DFT results

Compound; Symmetry; System; Functional; Remark; Result; experimental value
triclinic HfTi3O8; P-1; point defect Ti(i); DD-RSH-CAM; -; "transition level (+4/+3) above Ev 2.94 eV; transition level (+4/+3) below Ec 1.93 eV; triple donor level (+3/+2) above Ev 3.69 eV"; -
triclinic CH7F5N6O2S; P-1; -; r²SCAN+rVV10; -; enthalpy of formation -0.7 eV atom⁻¹; -
orthorhombic Hf4InSn; Cmmm; -; DFT (r2SCAN); -; "plasma frequency 3.77 eV; rms band velocity at the Fermi level 4.11 ×10⁵ m/s; resistivity–mean free path product (ρλ) 15.5 ×10⁻¹⁶ Ω m²; smallest intraband plasma frequency 3.01 eV; highest plasma frequency ωp in any direction 4.10 eV; product of bulk resistivity and mean free path (ρ0λ) along the optimal axis 13.0 ×10⁻¹⁶ Ω m²"; -
orthorhombic Ca2Cu4Al5; Fmmm; -; DFT (r2SCAN); -; "average Bader charge of Ca 1.37 e; average Bader charge of Cu -1.66 e; average Bader charge of Al 0.77 e"; -
KCaSb; P4/nmm; -; PET-OMat-S (machine-learned potential); -; lowest zone-centre optic mode frequency (negative when imaginary) 51.38 cm⁻¹; -
tetragonal V4NbGe4; I4/m; -; DFT (r2SCAN); -; "calculated density 7.089 g/cm3; avg. NN distance rNN 2.478 angstrom; a-axis lattice constant 7.488 angstrom; lattice constant c 4.906 angstrom; average distance from the Ge site to its 6 nearest neighbors 2.599 angstrom"; -
Pb5Sn3; R3m; -; SevenNet-l3i5 (machine-learned potential); -; "elastic modulus C44 3.71 GPa; VRH Poisson's ratio 0.457; speed of sound (longitudinal, polycrystalline) 2.189 km s⁻¹; speed of sound (shear waves, polycrystal) 0.614 km s⁻¹; elastic-constant Debye temperature TD 59.85 K"; -
amorphous Si92Mg8 oxide; -; -; r²SCAN+rVV10; "a learned potential made the glass; the cells have voids"; "Cahill-Pohl minimum thermal conductivity at 300 K 1.1 W/m-K; Cahill–Pohl κ_min in the high-temperature limit 1.2 W/m-K; longitudinal elastic wave speed 5.91 km s⁻¹; transverse elastic wave velocity 3.59 km s⁻¹"; -
orthorhombic SCl2; P212121; -; r²SCAN+rVV10; -; "E_above_hull 61 meV/atom; cohesive energy of the solid 2.15 eV atom⁻¹; calculated density 2.26 g/cm3"; -
Si(111) (Fd-3m)/MgMoO4(110) (C2/m) interface; -; -; r²SCAN+rVV10; -; shortest film–substrate distance 1.71 angstrom; -
tetragonal Cs2SnIBr3; I4mm; -; r²SCAN+rVV10; -; valence-band separation Ev1 − Ev2 1.96 eV; -
Co3NiSi8; Pm-3m; dilute P solute; DFT (r2SCAN); "it replaces Si; with a chemical potential of -0.3 eV for the replaced atom"; solution energy E_sol (elemental solute reference) -0.14 eV; -
LaAuGa6; P4/mmm; +1% biaxial strain in the (100) plane; hybrid DFT (HSE06); -; calculated energy gap 0.0 eV; -
monoclinic GdH9C6O9; P21; -; DFT (r2SCAN); -; volume 10 A^3/atom; volume 9.77 Å³/atom (150 K, diffraction)
gamma-CuMoO4; P-1; -; DFT (r2SCAN); -; "E_above_hull 16 meV/atom; cohesive energy of the solid 5.12 eV atom⁻¹; calculated density 4.86 g/cm3"; -
TlTaF6; R-3m; -; rVV10; -; lowest zone-centre optic mode frequency (negative when imaginary) -48.43 cm⁻¹; -